DFT results

At the DFT-HSE06 level, RuTa2O7F (Cmmm) shows an ε∞ of 8.76, a RI of 2.96, a birefringence magnitude of 1.787, a below-gap reflectance of 0.245 and an electronic polarisability of 22.2 Å³ per formula unit.

According to DFT-r2SCAN, AlTa3O9 (P-6c2) has an ε∞ of 2.65, a minimum optical phonon frequency at q = 0 of -48 cm⁻¹ and an ω_max(Γ) with LO–TO splitting of 1008 cm⁻¹.

According to DFT-r2SCAN, AgAlGe2O6 (C2/c) has an ε∞ of 3.09, an ε_ion of 4.41, a RI of 1.76, a birefringence magnitude of 0.052, a below-gap reflectance of 0.076 and an electronic polarisability of 13.5 Å³ per formula unit.

At the DFT-r2SCAN level, Na2Zr(OH)6 (R3) shows an ε∞ of 2.70.

According to r²SCAN+rVV10 shifted to the HSE06 gap, KAg2CeCl8 (P-1) has an ε∞ of 18.0, a n at 589 nm of 1.67, a Δn (long-wavelength limit) of 4.671, a double refraction for 589 nm light of 1.568 and a direct absorption onset at α = 1 μm⁻¹ of 0.48 eV.

According to r²SCAN+U and HSE06, monoclinic NaVO(PO4) has an ε∞ of 3.43, an ε_ion of 7.69, a RI of 1.85, a birefringence magnitude of 0.190, a below-gap reflectance of 0.089 and an electronic polarisability of 9.40 Å³ per formula unit.

In the lab, LiI (Fm-3m) shows an electronic permittivity of 3.8. According to r²SCAN+rVV10 with independent particles and G0W0's gap, LiI (Fm-3m) (on the r2SCAN+rVV10 structure) has an ε∞ of 3.72.

According to DFT-HSE06, Sr4Ti3Nb2O15 (R-3m) has an ε∞ of 5.09, a RI of 2.26, a birefringence magnitude of 0.009, a below-gap reflectance of 0.149 and an electronic polarisability of 41.8 Å³ per formula unit.

At the DFT-r2SCAN level, SrAl2Sb2O7 (R32) shows an ε∞ of 3.30, an ε_ion of 4.55, a RI of 1.82, a birefringence magnitude of 0.134, a below-gap reflectance of 0.084 and an electronic polarisability of 20.1 Å³ per formula unit.

At the r²SCAN and HSE06 level, Ba7Bi(BO3)6 (R-3) shows an ε∞ of 3.48, an ε_ion of 9.35, a RI of 1.86, a birefringence magnitude of 0.032, a below-gap reflectance of 0.091 and an electronic polarisability of 52.8 Å³ per formula unit.

At the DFT-HSE06 level, Tl2Co(H2P2O7)2·2H2O (P-1) shows an ε∞ of 2.59, a RI of 1.61, a birefringence magnitude of 0.036, a below-gap reflectance of 0.054 and an electronic polarisability of 30.7 Å³ per formula unit.

At the DFT-r2SCAN level, Na2BaMgI6 (P21) shows an ε∞ of 3.57, a minimum optical phonon frequency at q = 0 of 25 cm⁻¹ and an ω_max(Γ) with LO–TO splitting of 229 cm⁻¹.

At the r²SCANh level, Ba2WO5 (Pnma) shows an ε∞ of 4.05, a minimum optical phonon frequency at q = 0 of 41 cm⁻¹ and an ω_max(Γ) with LO–TO splitting of 864 cm⁻¹.

At the DFT-HSE06 level, VOBr (Pmmn) shows an ε∞ of 4.32, a RI of 2.08, a birefringence magnitude of 0.246, a below-gap reflectance of 0.123 and an electronic polarisability of 6.78 Å³ per formula unit.

At the DFT-r2SCAN level, scheelite-type NaTcO4 shows an ε∞ of 3.06, an ε_ion of 4.39, a RI of 1.75, a birefringence magnitude of 0.070, a below-gap reflectance of 0.074 and an electronic polarisability of 7.96 Å³ per formula unit.

According to DFT-HSE06, Sr2GeO4 (Fddd) has an ε∞ of 2.93, a RI of 1.71, a birefringence magnitude of 0.016, a below-gap reflectance of 0.069 and an electronic polarisability of 10.5 Å³ per formula unit.

According to DFT-HSE06, MgV5O12 (P1) has an ε∞ of 4.29, a RI of 2.07, a birefringence magnitude of 0.168, a below-gap reflectance of 0.122 and an electronic polarisability of 30.1 Å³ per formula unit.

According to DFT-HSE06, Co3Fe(PO4)4 (Pm) has an ε∞ of 4.03, a RI of 2.01, a birefringence magnitude of 0.287, a below-gap reflectance of 0.112 and an electronic polarisability of 32.4 Å³ per formula unit.

At the DFT-r2SCAN level, SnGe3O8 (Immm) shows an ε∞ of 4.09, an ε_ion of 10.5, a RI of 2.02, a birefringence magnitude of 0.086, a below-gap reflectance of 0.115 and an electronic polarisability of 14.6 Å³ per formula unit.

According to DFT-HSE06, BiCoF6 (P-1) has an ε∞ of 2.90, a RI of 1.70, a birefringence magnitude of 0.067, a below-gap reflectance of 0.068 and an electronic polarisability of 10.9 Å³ per formula unit.

According to DFT-r2SCAN, ZnAl2GeN4 (I-42m) has an ε∞ of 4.86, a minimum optical phonon frequency at q = 0 of 194 cm⁻¹, an ω_max(Γ) with LO–TO splitting of 858 cm⁻¹ and a mean polar phonon frequency of 548 cm⁻¹.

At the r²SCAN and HSE06 level, Ba2Cu2US5 (C2/m) shows an ε∞ of 6.05, a RI of 2.46, a birefringence magnitude of 0.220, a below-gap reflectance of 0.178 and an electronic polarisability of 35.1 Å³ per formula unit.

Measurements on SrLaGaO4 (tetragonal, I4/mmm) find an electronic permittivity of 4.02 (along c, infrared reflectance). Measurements on SrLaGaO4 (alloy, I4/mmm) find a refractive index of 2.0189 (in the basal plane, ellipsometry at 488 nm). At the DFT-r2SCAN level, SrLaGaO4 (I4mm) shows an ε∞ of 4.21, an ε_ion of 22.4, a RI of 2.05, a birefringence magnitude of 0.039, a below-gap reflectance of 0.119 and an electronic polarisability of 11.5 Å³ per formula unit.

According to DFT-HSE06, CdZnTeSe (I212121) has an ε∞ of 6.72, a RI of 2.59, a birefringence magnitude of 0.026, a below-gap reflectance of 0.197 and an electronic polarisability of 17.6 Å³ per formula unit.